Calculated properties

| Formula | Symmetry | System | Functional | Remark | Result | lab value |
|---|---|---|---|---|---|---|
| CdCrPuO$_{6}$ | No. 163 | - | r2SCAN meta-GGA | - | effective mass of electrons in the (001) plane 9.5 m₀; electron effective mass along the c axis 9.6 m₀ | - |
| Ag6SeO6 | R-3 | +2% biaxial strain in the (11-20) plane | PET-OMat-S (machine-learned potential) | - | mean atomic volume 14.7 Å^3/atom | - |
| Mg$_{3}$Rh$_{3}$Sb | No. 166 | Mössbauer hyperfine parameters of 121Sb | r2SCAN meta-GGA | - | δ(Sb) relative to InSb 2.85 mm/s; signed quadrupole coupling constant (QCC) of Sb -1.98 mm/s; main component V$_{zz}$ of the EFG tensor at Sb 4.52 ×10²¹ V/m²; Sb-site field-gradient asymmetry parameter 0.00 | - |
| Au$_{2}$Cu$_{2}$Sn | No. 127 | neutral $\mathrm{V_{Cu}}$, 30 atoms per supercell, pure elements as reference | r2SCAN+SOC | doubtful: it includes the strain energy of another functional's geometry | E$_{form}$ 0.15 eV | - |
| Ca$_{2}$ZnWO$_{6}$ | No. 87 | - | HISS+SOC | - | lowest zone-center optical phonon frequency (negative if imaginary) -139.7 cm⁻¹ | - |
| Cd(BF$_{4}$)$_{2}$ | No. 15 | - | r2SCAN meta-GGA | - | mean Bader charge on cadmium atoms 1.60 e; mean Bader charge on boron atoms 2.52 e; mean Bader charge on fluorine atoms -0.83 e | - |
| YBi$_{2}$NpO$_{8}$ | No. 65 | - | r2SCAN shifted to the HSE06 gap | - | index of refraction along a at a wavelength of 589 nm 2.59; n (E ∥ b, λ = 589 nm) 2.53; c-axis refractive index at 589 nm 2.44 | - |
| CaSb2O4 | P42/mbc | - | r2SCAN meta-GGA | - | electron effective mass 0.95 m₀ | - |
| TaCoSe$_{5}$ | No. 63 | fixed TaCoTe$_{5}$ cell | HSE06 hybrid DFT | - | highest spin moment of any atom 2.131 Bohr magnetons | - |
| Co2FePd5 | I4/mmm | - | HSE06 hybrid DFT | - | ΔE$_{f}$ -0.37 eV per atom | - |
| AlPSiS | No. 156 | - | rev-vdW-DF2 | - | computed direct band gap 1.979 eV | - |
| Cu$_{2}$SnTe$_{3}$ | No. 44 | at 1.5 GPa | HSE06 hybrid DFT | - | mean atomic volume 28.2 Å^3/atom | - |
| lithium orthomolybdate (Li$_{2}$MoO$_{4}$) | No. 148 | - | vdW-DF3-opt2 | - | ΔE$_{f}$ -2.32 eV per atom | formation enthalpy -1520 kJ/mol (298.15 K, National Bureau of Standards evaluation of thermochemical measurements) |
| NaFe$_{3}$(PO$_{4}$)$_{3}$ | No. 15 | - | HSE06 hybrid DFT | - | size of the largest magnetic moment inside any iron atomic sphere 4.04 Bohr magnetons | - |
| Y$_{4}$AuPSe$_{2}$ | No. 10 | - | r2SCAN meta-GGA | - | mean atomic volume 24.3 Å^3/atom | - |
| caesium fluoride (CsF) | No. 194 | - | r2SCAN meta-GGA | - | ΔE$_{f}$ -2.85 eV per atom | CsF (Fm-3m): formation enthalpy -531 kJ/mol (298 K) |